First-principles data

r2SCAN run on MoNi6W (space group No. 25) finished: elastic modulus c11 = 460 GPa, elastic modulus c12 = 148 GPa, elastic modulus c13 = 166 GPa, elastic modulus c22 = 461 GPa, elastic modulus c23 = 195 GPa, elastic modulus c33 = 440 GPa
r2SCAN run on Cr2Ni5Rh (space group Immm) finished: ε2^inter(3 eV) = 14, ε2^inter(5 eV) = 6.7
r2SCAN run on CuGa2AsSe2 (space group I-4m2), temperature: 300 finished: maximum directional lattice thermal conductivity at 300 K from the Boltzmann transport equation with r2SCAN = 10.77 W/mK, r2SCAN-BTE orientationally averaged lattice thermal conductivity at 300 K in the isotopically pure limit = 9.72 W/mK, 4-phonon to total scattering rate ratio for heat-carrying modes (phonon BTE, r2SCAN, 300 K) = 13.0 %, phonon mean free path at 50% cumulative lattice thermal conductivity at 300 K (BTE, r2SCAN) = 123.2 nm, aa component of the lattice thermal conductivity tensor at 300 K (BTE with r2SCAN force constants) = 10.77 W/mK, lattice thermal conductivity along the b axis at 300 K (BTE, r2SCAN) = 10.77 W/mK
r2SCAN run on CaIn2Mg5 (space group No. 71) finished: electron occupation of the 5s subshell per indium atom = 1.6, occupied In 5s band center relative to the Fermi level = -5.73 eV, electron occupation of the 5p subshell per indium atom = 3.6, occupied In 5p band center relative to the Fermi level = -2.27 eV
r2SCAN run on Au8Ga (space group No. 71) finished: elastic modulus c44 = 5.7 GPa, elastic modulus c55 = 18.9 GPa, elastic modulus c66 = 16.5 GPa
r2SCAN run on Li2Sb (space group No. 190) finished: volume-normalised absorption cross-section of a small spherical particle in water over 400–700 nm = 10 μm²/μm³, volume-normalised absorption cross-section of a small spherical particle in water over 700–1350 nm = 2.2 μm²/μm³
r2SCAN run on TaCrPt6 (space group P4/mmm) finished: average Bader volume of Ta = 11.4 Å³, average Bader volume of Cr = 10.0 Å³, average Bader volume of Pt = 16.8 Å³
r2SCAN run on AlB2Ru5Ti2 (space group No. 127) (remark: metallic, and in good metals electrons carry most of the heat) finished: ratio of bulk modulus to shear modulus = 1.88, speed of sound (longitudinal) = 7.11 km/s, speed of sound (transverse waves) = 3.96 km/s, mean acoustic wave velocity = 4.41 km/s, θD = 567 K, theoretical minimum κL = 1.6 W/mK
r2SCAN+U run on Ba3CrO9Ta2 (space group No. 12) finished: magnetization M = 0.00 μ_B/atom
HSE06 run on amorphous N57.14Si42.86, point defect B_i (remark: this method missed its lab check in oxides; a learned potential made the glass) finished: standard deviation over sites of the vertical charge transition level above the VBM, charge +2 to +1 = 0.75 eV
r2SCAN run on Bi2NiCoO6 (space group P21/c), (010) surface, ending in O over O and Bi finished: surface energy = 0.83 J/m^2
r2SCAN+rVV10 shifted to the HSE06 gap run on urea (CH4ON2) finished: zero-frequency electronic refractive index = 1.56, ion-clamped dielectric constant = 2.43, real part of the complex refractive index at 589 nm = 1.57, birefringence Δn at long wavelengths = 0.102, Δn at 589 nm = 0.105, constringence = 54; vs experiment: refractive index = 1.484 (at 589 nm, in the basal plane, mineralogical optical data)
r2SCAN run on As2Ni3 (space group No. 72) finished: B0 = 146 GPa
r2SCAN+rVV10 run on C22H34Co2N2O20 (space group P-1) finished: elastic modulus c24 = -6.3 GPa, elastic modulus c25 = 1.6 GPa, elastic modulus c26 = 15.3 GPa, elastic modulus c34 = -11.8 GPa, elastic modulus c35 = 6.4 GPa, elastic modulus c36 = -0.2 GPa
r2SCAN+rVV10 run on Cl4F6Rh (space group No. 14) finished: E_above_hull = 0.0 meV atom⁻¹, crystal binding energy relative to isolated atoms = 2.54 eV/atom, ρ = 3.24 g/cc
r2SCAN+rVV10 with HSE06 band edges run on Pt(110)/1L-ZrS2 junction (remark: the sheet didn't stay whole; this method failed a lab check: a barrier's change between two contacts, against spectra) finished: electron injection barrier = 0.703 eV, hole injection barrier = 1.283 eV
r2SCAN run on Mo2Nb3W3 (space group No. 71) finished: mean atoms-in-molecules (AIM) charge on Nb = 0.60 e, mean atoms-in-molecules (AIM) charge on W = -0.46 e, mean atoms-in-molecules (AIM) charge on Mo = -0.21 e
r2SCAN+rVV10 run on amorphous (Al2O3)0.613(MgO)0.387 (remark: a learned potential made the glass) finished: mass density = 3.06 g/cc
r2SCAN run on Ca2LaZn3 (space group No. 123) finished: La magnetic moment = 0.10 Bohr magnetons
r2SCAN with HSE06 band edges run on BaCF2O3Zn (space group No. 176), point defect Cl_O (remark: further charges may be stable) finished: E(+/-) - E_VBM = 4.67 eV, E_CBM - E(+/-) = 2.48 eV
PBEsol run on BaIn3Mg (space group No. 119), pressure: 1 GPa finished: cell volume per atom = 27.7 Å^3/atom
PBEsol run on Co3IrNi2 (space group P2/m) finished: ΔEf = 0.04 eV/atom
r2SCAN run on C2Ca6CoN7 (space group No. 18) finished: E_above_hull = 0.0 meV atom⁻¹, crystal binding energy relative to isolated atoms = 5.09 eV/atom, ρ = 2.98 g/cc
PBEsol run on Ga3MoSc2 (space group No. 166) finished: c33 = 244.3 GPa, c44 = 80.41 GPa, highest phonon frequency at q = 0 for the cell used in the calculation = 327.3 cm^-1, Poisson's ratio (Voigt–Reuss–Hill average) = 0.260, longitudinal sound velocity vl (polycrystalline) = 5.689 km/s, S-wave velocity of the polycrystalline material = 3.238 km/s
r2SCAN+rVV10 run on Cs2AgCmBr6 (space group No. 225) finished: Cm spin moment magnitude (with SOC) = 6.55 Bohr magnetons
HSE06+SOC run on SrCaMgAsP (space group Cmc21), electrons finished: thermopower S with 1e+18 carriers/cm³ at 300 K = -396 uV/K, thermopower S with 1e+19 carriers/cm³ at 300 K = -206 uV/K, thermopower S with 1e+20 carriers/cm³ at 300 K = -64 uV/K
r2SCAN+rVV10 with HSE06 band edges run on MoSeS (space group P-3m1), F on Se's site finished: PL FWHM (300 K, electron capture, initial charge +1) = 0.31 eV
HSE06 run on KLu2CuO4 (space group P-3m1) finished: calculated minimum direct band gap = 4.26 eV, calculated band gap with SOC = 3.96 eV
r2SCAN run on BCo2RuZr (space group No. 123) finished: elastic modulus c11 = 397 GPa, elastic modulus c12 = 105 GPa, elastic modulus c13 = 98.3 GPa, elastic modulus c33 = 458 GPa, elastic modulus c44 = 94.5 GPa, elastic modulus c66 = 80.8 GPa
PBEsol run on B2Ni5 (space group No. 65), ferromagnetically ordered finished: ΔEf = -0.14 eV/atom
r2SCAN run on AcO6RhRu (space group No. 149) finished: magnetisation μ0M = 0.19 T, electron spin polarisation at εF = 100 %
r2SCAN run on NTaTi (space group No. 62) finished: electric field gradient Vzz at Ti = -3.88 ×10²¹ V/m², electric field gradient asymmetry η at the titanium nucleus = 0.53, modulus of the titanium nuclear quadrupole coupling e²Qq/h = 23.2 MHz, highest ν_NQR(Ti) = 4.82 MHz, electric field gradient Vzz at Ta = 12.1 ×10²¹ V/m², electric field gradient asymmetry η at the tantalum nucleus = 0.34